cubic BiAg₂Pd (F-43m, #216)
functional: DFT (r2SCAN)
C11: 101 GPa
C12: 98.1 GPa
C44: 36.8 GPa

triclinic MgSb₂SiTe₆ (P-1, #2)
functional: r²SCAN+rVV10
cell volume per atom: 31.2 Å³/atom

monoclinic GaZn₅Cu₄ (C2/m, #12)
functional: DFT (r2SCAN)
Cu 3d orbital occupancy per atom: 9.8
DOS-weighted average of E − EF over occupied Cu 3d states: -3.59 eV
Zn 3d orbital occupancy per atom: 10
DOS-weighted average of E − EF over occupied Zn 3d states: -7.67 eV
Ga 4s orbital occupancy per atom: 1.5
DOS-weighted average of E − EF over occupied Ga 4s states: -6.86 eV

monoclinic In₂Mg₈Sb (C2/m, #12)
functional: DFT (r2SCAN)
bulk modulus B0: 45 GPa

monoclinic ZnAu₅Li₆ (C2/m, #12)
functional: DFT (r2SCAN)
orbital-resolved DOS at EF for Au 5d (eV⁻¹ per Au atom): 0.057
orbital-resolved DOS at EF for Zn 3d (eV⁻¹ per Zn atom): 0.004

tetragonal SnPbTe₂ (P4/mmm, #123), p-type transport
functional: HSE06 + spin-orbit coupling
maximum S²σ/τ at 300 K: 42 ×10¹⁰ W/(m K² s)
maximum S²σ/τ at 600 K: 90 ×10¹⁰ W/(m K² s)
maximum S²σ/τ at 900 K: 130 ×10¹⁰ W/(m K² s)

Te-Ge-Sb-Ga glass (27 at.% Ge, 25 at.% Sb and 17 at.% Ga, balance Te)
functional: r²SCAN with HSE06's shift
remark: a learned potential made the glass; this method failed a lab check: Tauc gap, between like materials
calculated Eg (Tauc): 0.424 eV

triclinic C₁₀H₈Br₂N₂Zn (P-1, #2)
functional: r²SCAN+rVV10
energy separation ΔE to the next valence band: 0.01 eV

monoclinic OsC₃O₃Cl₂ (C2/m, #12)
functional: r²SCAN + spin-orbit coupling
valence-band spin splitting: 0.00 meV
valence-band spin-splitting strength αv: 0.00 eV Å
conduction band spin-splitting energy: 0.00 meV
coefficient α of the linear-in-k spin splitting in the conduction band: 0.00 eV Å

orthorhombic HfNBr (Pmmn, #59), electron carriers
functional: r²SCAN + spin-orbit coupling
S (900 K, doping 1e+18 cm⁻³): -591 μV/K
S (900 K, doping 1e+19 cm⁻³): -393 μV/K
S (900 K, doping 1e+20 cm⁻³): -196 μV/K
S (900 K, doping 1e+21 cm⁻³): -40 μV/K

Al(001) contact on Ge(001) with interfacial Ge replaced by As, areal density 1.55 × 10¹⁴ cm⁻²
functional: DFT (r2SCAN)
remark: an idealized interface; this method failed its lab check
ΔΦBn (doped − undoped): -0.02 eV

Yb4Ni10Ga21 (C2/m)
functional: DFT (r2SCAN)
Yb 5d orbital occupancy per atom: 2.4
DOS-weighted average of E − EF over occupied Yb 5d states: -3.71 eV
Yb 4f orbital occupancy per atom: 13.6
DOS-weighted average of E − EF over occupied Yb 4f states: -0.36 eV
Ni 3d orbital occupancy per atom: 8.9
DOS-weighted average of E − EF over occupied Ni 3d states: -2.09 eV

cubic AlF₃ (Pm-3m, #221)
functional: hybrid DFT (HSE06)
calculated minimum vertical gap between the valence and conduction bands: 10.95 eV
bandgap calculated with spin–orbit coupling (SOC): 10.11 eV
lab value: AlF3 (R-3c): band gap = 11.0 eV (approximate value)

CeTa2VO8 (C2/m)
functional: r²SCAN+U
Js: 0.23 T

trigonal InCdMoF₆ (P312, #149)
functional: PET-OMat-S (machine-learned potential)
lowest zone-centre optic mode frequency (negative when imaginary): 58.22 1/cm

Fe2AlGe (P4/mmm)
functional: DFT (r2SCAN)
modulus of rigidity: 56.1 GPa
modulus of elasticity: 144 GPa
Poisson's ratio σ: 0.28
mass density: 7.16 g/cm³
bulk modulus −V(∂P/∂V): 108 GPa
A^U: 1.2

monoclinic CdSiAsP (Cc, #9), Tb(Cd), under the most favorable growth conditions for the defect
functional: r²SCAN with HSE06 band edges
formation energy at the VBM for charge state +1: 0.96 eV
formation energy at the VBM for charge state 0: 2.66 eV
formation energy at the VBM for charge state -1: 4.54 eV
formation energy at the VBM for charge state -2: 6.81 eV

monoclinic Pt₂Ca₃As₄ (C2/m, #12)
functional: DFT (r2SCAN)
mean Bader atomic volume of calcium: 13.8 Å3
mean Bader atomic volume of platinum: 27.6 Å3
mean Bader atomic volume of arsenic: 24.7 Å3

monoclinic RhSi₃P₃ (P2₁, #4)
functional: r²SCAN + spin-orbit coupling
S_undoped(900 K) with DOS scattering: -46 μV/K

rhombohedral ZnYAsO (R-3m, #166)
functional: DFT (r2SCAN)
in-plane (ab) electron effective mass: 0.72 m₀
electron m* (∥ c): 0.85 m₀

Cd4Co (I4/m)
functional: DFT (r2SCAN)
lowest zone-centre optic mode frequency (negative when imaginary): 40.87 1/cm

SrBiSe2F (P4/nmm)
functional: r²SCAN+rVV10
energy above the hull (EAH): 7 meV atom⁻¹
atomisation energy per atom: 4.13 eV/atom
mass density: 6.32 g/cm³
ΔHf (incl. SOC): -1.932 eV/atom

orthorhombic Na₂NHSO₃ (Pccn, #56)
functional: DFT (r2SCAN)
bulk modulus B0: 28 GPa

ilmenite-type ZnSiO₃(11-20) slab, 7.1 Å slab
functional: HISS
calculated Eg^dir: 5.713 eV

monoclinic Mn₅NiO₁₂ (C2/m, #12)
functional: r²SCAN+U+rVV10
Curie temperature TC: 63 K
T_MFA: 131 K
ΘCW: 99 K
magnon energy bandwidth: 39 meV

tetragonal Ru₂YSi₂ (I4/mmm, #139)
functional: DFT (r2SCAN)
square root of the c-axis mean-square displacement (MSD) of Y at 298 K: 0.078 Å
r.m.s. amplitude of thermal vibration of Y transverse to the c-axis at T = 298 K: 0.078 Å
square root of the c-axis mean-square displacement (MSD) of Ru at 298 K: 0.067 Å
r.m.s. amplitude of thermal vibration of Ru transverse to the c-axis at T = 298 K: 0.054 Å
square root of the c-axis mean-square displacement (MSD) of Si at 298 K: 0.070 Å
r.m.s. amplitude of thermal vibration of Si transverse to the c-axis at T = 298 K: 0.064 Å

monoclinic YCN₂F (P2₁/m, #11)
functional: DFT (r2SCAN)
Y RMS displacement per axis at 298 K: 0.071 Å
C RMS displacement per axis at 298 K: 0.079 Å
N RMS displacement per axis at 298 K: 0.089 Å
F RMS displacement per axis at 298 K: 0.092 Å

monoclinic Sc₂GeTe₄ (C2/m, #12)
functional: DFT (LDA)
cell volume per atom: 28.0 Å³/atom

triclinic Hg₃ZnMg₂Sr₂Si₄ (P1, #1)
functional: DFT (PBEsol)
mean density of states in a window of roughly ±0.4 eV centred on EF: 0.207 states/eV per atom
configurational energy relative to the ordered Cm structure containing 39% unlike pairs: 0.860 meV atom⁻¹

Ba2AgAl4Ge3 (P-4m2)
functional: DFT (r2SCAN)
mean Bader atomic volume of barium: 26.2 Å3
mean Bader atomic volume of silver: 27.2 Å3
mean Bader atomic volume of aluminum: 13.5 Å3
mean Bader atomic volume of germanium: 31.8 Å3

orthorhombic ZnGeP₂ (C222, #21)
functional: DFT (PBEsol)
cell volume per atom: 19.7 Å³/atom
lab value: ZnGeP2 (I-42d): volume = 20.05 Å³/atom (diffraction)

monoclinic CaSb₃ (C2/m, #12)
functional: r²SCAN+rVV10
DOS at EF with SOC: 0.18 per eV per atom